Computed values

At the r²SCAN+rVV10 level, MgSr2P2 (space group Cmc21) shows a volume per atom of 26.6 Å³ per atom.
When IrSi (Pnma) is measured, the volume is 13.99 Å³/atom (diffraction). At the OFR2 level, IrSi (space group P4/nmm) shows a volume per atom of 13.8 Å³ per atom.
At the r2SCAN level, Pb16Zr15WO48 (space group P1) shows a volume per atom of 14.4 Å³ per atom.
At the r2SCAN level, Nb7Te6 (space group P-1) shows a volume per atom of 23.8 Å³ per atom.
At the HSE06+D3 level, SbSe2 (space group C2) shows a volume per atom of 27.5 Å³ per atom.
According to optB86b-vdW, Zr2Ge (space group I4/mcm) has a volume per atom of 19.9 Å³ per atom.
At the r2SCAN level, TaTiB4 (space group P6/mmm) shows a volume per atom of 8.8 Å³ per atom.
At the r2SCAN level, Hg3Cs3P2 (space group R-3m) shows a volume per atom of 33.3 Å³ per atom.
According to HSE06, Sn3PbSe4 (space group Cmmm) has a volume per atom of 27.8 Å³ per atom.
Measurements on unstrained AgGaS2 (I-42d) find a volume of 21.30 Å³/atom (diffraction). According to PET-MAD-S 1.6+D3(BJ) (machine-learned potential), chalcopyrite AgGaS2 (space group I-42d) (+2.4% biaxial strain in the (100) plane) has a volume per atom of 21.4 Å³ per atom.
According to r2SCAN, Mo8Ta (space group I4/mmm) (pressurized to 4.5 GPa) has a volume per atom of 15.7 Å³ per atom.
According to HSE12s, Cu2SrO3 (space group Pmmn) (uniaxial [001] strain of -0.5%) has a volume per atom of 13.1 Å³ per atom.